First-principles data

When a neutral Si vacancy (site 1 of 3) in Ge2Si3C5 in R3m (40-atom cell) is calculated with PBEsol, the calculated E_LUMO − E_HOMO is 0.000 eV. We ran r2SCAN on Sr₄O(PO₄)₂ in I4̄2m and found that its crystal density is 3.99 g/cc, its energy relative to competing phases is 93 meV/atom and its cohesive energy per atom is 5.66 eV atom⁻¹. When AgAl3 in Cmmm is calculated with PET-OMAD-S (machine-learned potential), the atomic volume is 16.3 Å³/atom. We ran PBEsol on NbW₃ in Fm3̄m and found that its polycrystalline P-wave velocity is 5.279 km s⁻¹, its vt (polycrystal) is 2.802 km s⁻¹ and its Debye temperature from elastic wave velocities is 369.8 K. We ran HSE06+D3 on Bi2Te3 in R-3m and found that its calculated E_gap is 0.63 eV. As measured, it has a band gap of 0.15 eV (tellurobismuthite). We ran optB88-vdW on a sheet of 3R-NbS2 in R3m (1 layer) and found that its cleavage energy is 0.54 J/m^2. When TiRuGe in P4/nmm is calculated with PET-MAD-S 1.6 (machine-learned potential), the lowest zone-center optical phonon frequency (negative if imaginary) is 145.9 1/cm. We ran revPBE on antifluorite lithium selenide in Fm3̄m and found that its atomic volume is 18.8 Å³/atom. In experiments on it, the volume is 18.05 Å³/atom (diffraction). We ran PBEsol on the (0001) surface of C40 CrSi2 in P6222 (8.5 Å film) (remark: doubtful) and found that its calculated E_gap is 0.00 eV. As measured, bulk CrSi2 (C40 hexagonal, P6222) has a band gap of 0.35 eV (indirect). When Nb₂MoSi₂ in P4/mbm is calculated with linear response in r²SCAN, the EPC constant λ is 0.54. We ran r²SCAN+rVV10 on vacancy-ordered double perovskite cesium hexachlorostannate in Fm3̄m and found that its crystal density is 3.65 g/cc, its energy relative to competing phases is -95 meV/atom and its cohesive energy per atom is 3.32 eV atom⁻¹. When Ba2CaUO6 in P21/c (temperature: 300) is calculated with r2SCAN, the τ_4ph⁻¹/τ_tot⁻¹ for heat-carrying modes (r2SCAN-BTE, T = 300 K) is 21 % and the Λ at κ_cum/κL = 0.5 (r2SCAN phonon BTE, 300 K) is 13.5 nm. We ran PBE on NbCo3B2 in R-3m and found that its crystal density is 8.24 g/cc, its energy relative to competing phases is -45 meV/atom, its cohesive energy per atom is 6.24 eV atom⁻¹ and its total DOS at the Fermi energy is 0.37 per eV per atom. When LiBaIn3N4 in Cm is calculated with r²SCANh, the net magnetization is 0.00 μB/atom. When the TaN/2.4 nm HfO₂/0.7 nm SiO₂ gate stack with 3 N in the O layer and 4 Hf in the contact atomic layer is calculated with VASP (PBE), the threshold voltage (Vt) is -0.303 V and the effective work function is 3.91 eV. When A15 V₃Ni is calculated with MACE-MPA-0 (machine-learned potential), the atomic volume is 12.6 Å³/atom. We ran r2SCAN on cubic strontium hafnate in Pm3̄m and found that its atomic volume is 13.9 Å³/atom. When Zn₂STe in P3m1 (at 0.5 GPa) is calculated with LDA, the calculated minimum direct energy gap is 0.378 eV. We ran PBE on ThRuB₂ in Pnma and found that its net magnetization is 0.00 μB/atom. We ran PBEsol on CoPdNi₂ in R3m and found that its electronic density of states near the Fermi level (within about 0.2 eV) is 1.344 states/eV per atom, its average vF is 2.751 10⁵ m/s, its degree of spin polarisation around EF is -72.55 % and its largest atomic spin magnetic moment is 1.876 μB. We ran PBE on AlBAs₂ in P4̄m2 and found that its shear modulus (VRH average) is 61.45 GPa, its Young's modulus (Voigt–Reuss–Hill average) is 149.8 GPa, its highest Gamma-point phonon wavenumber of the calculated cell is 592.7 1/cm, its νH is 0.219, its polycrystalline P-wave velocity is 6.378 km s⁻¹ and its vt (polycrystal) is 3.826 km s⁻¹. We ran r2SCAN on ScYAl₂O₆ in P4/mmm and found that its reciprocal of the direction-averaged inverse hole effective mass is 0.715 m0. When TiCuAl in F-43m is calculated with r2SCAN, the lowest zone-center optical phonon frequency (negative if imaginary) is 264.5 1/cm. We ran r²SCAN+rVV10 on Ca₂TeCl₂ in R3̄m and found that its crystal density is 3.15 g/cc, its energy relative to competing phases is 51 meV/atom and its cohesive energy per atom is 4.32 eV atom⁻¹. We ran r²SCAN+rVV10 on Sr₂SnP₂ in Pnma and found that its formation energy from the elements is -0.96 eV atom⁻¹. When TaZrC₂ in P4̄m2 is calculated with PBEsol, the electronic density of states near the Fermi level (within about 0.2 eV) is 0.351 states/eV per atom, the average vF is 5.666 10⁵ m/s, the isotropically averaged Drude plasma energy is 4.590 eV, the ωp (basal plane) is 4.638 eV, the c-axis Drude plasma frequency is 4.492 eV and the orientationally averaged ρλ figure of merit is 13.88 10⁻¹⁶ Ω m². We ran PBE+D3(BJ) on a nanosheet of HfPt₂Se₆ in C2/m (2 layers) and found that its cleavage energy is 0.43 J/m^2. We ran PBE+U on La2NiSnO6 in P21/c and found that its largest atomic spin magnetic moment is 1.732 μB. When Fe₂CoO₃(001) surface in I4/mmm (6.3 Å film) is calculated with PBEsol, the largest atomic spin magnetic moment is 3.631 μB. When a neutral Br interstitial in BeBr2 in Ibam (30-atom cell) is calculated with HSE06@PBE, the calculated largest Eg near the Fermi energy is 3.983 eV, the calculated E_LUMO − E_HOMO is 1.680 eV, the net magnetic moment of the simulation cell (spin only) is 1 μB and the largest atomic spin magnetic moment is 0.303 μB. When SrZrTe3 in Pnma is calculated with r²SCAN+rVV10, the atomic volume is 31.9 Å³/atom. We ran r2SCAN on ThRuSi in P4/nmm and found that its atomic volume is 20.6 Å³/atom.